LiAgUCl6 [P-31c] by DFT-HSE06 => calculated band gap 3.07 eV
marcasite-type ruthenium diantimonide by PBE0 => calculated band gap 1.12 eV [experiment: band gap 0.29 eV (marcasite, single crystal, electrical resistivity)]
NaHCl2 [Pnnm, No. 58], +4.5% uniaxial strain along [010], other dimensions held by DFT-HSE06 => calculated band gap 6.74 eV
MnIr3Ga4 [Im-3m] by BEEF-vdW (remark: not the ground state) => calculated band gap 0.00 eV
B3 beryllium telluride, +2.25% shear strain between [110] and [001] by MS1 => calculated band gap 2.32 eV [experiment: unstrained BeTe (zinc blende, F-43m): band gap 2.8 eV (300 K, indirect, optical reflection)]
Rb4NaLu3Ta2O12 [P21, No. 4] by r2SCANh => calculated band gap 4.84 eV
NiCr2Te6 [P-31m, No. 162] by DFT-HSE06 => calculated band gap 0.00 eV
Pb2MgCdSn2Se6 [C2, No. 5], -1% biaxial strain in the (010) plane by DFT-HSE06 => calculated band gap 0.54 eV
Li3TlCl6 [R3] by DFT-HSE06 => calculated band gap 3.51 eV
MnNbO4 [I-4m2, No. 119] by DFT-HSE06 => calculated band gap 1.40 eV
LaPdP [P-6m2, No. 187] by DFT-HSE06 => calculated band gap 0.00 eV
zinc-blende InAs [F-43m], start: HSE06 by GW (G0W0 from HSE06) => calculated band gap 0.51 eV [experiment: band gap 0.35 eV (zincblende, 300 K)]
BiGaO3 [Cm, No. 8], +1% biaxial strain in the (001) plane by mBJ => calculated band gap 3.60 eV
Pb3O4 [P42/mbc] by DFT-r2SCAN => calculated band gap 1.49 eV [experiment: band gap 2.25 eV (red lead)]
tetragonal scheelite bismuth vanadium tetraoxide [I41/a, No. 88] by DFT-HSE06 => calculated band gap 3.29 eV
InMnSn [P4/nmm] by AM05 => calculated band gap 0.00 eV